{"formula": "RuIn3", "sg": "P42/mnm", "experiment": "Debye temperature 258 K (single crystal, calorimetric, specific heat)", "xc": "SevenNet-0 (machine-learned potential)", "elastic constant C44 [GPa]": 15.00, "Poisson's ratio (Voigt–Reuss–Hill average)": 0.401, "speed of sound (longitudinal, polycrystalline) [km s⁻¹]": 3.396, "polycrystalline transverse sound velocity [km s⁻¹]": 1.381, "ΘD (elastic) [K]": 163.2}